{"formula": "IrO2 (P42/mnm, Z = 2, diffraction)", "source": "measured", "cell volume [Å³]": 63.68}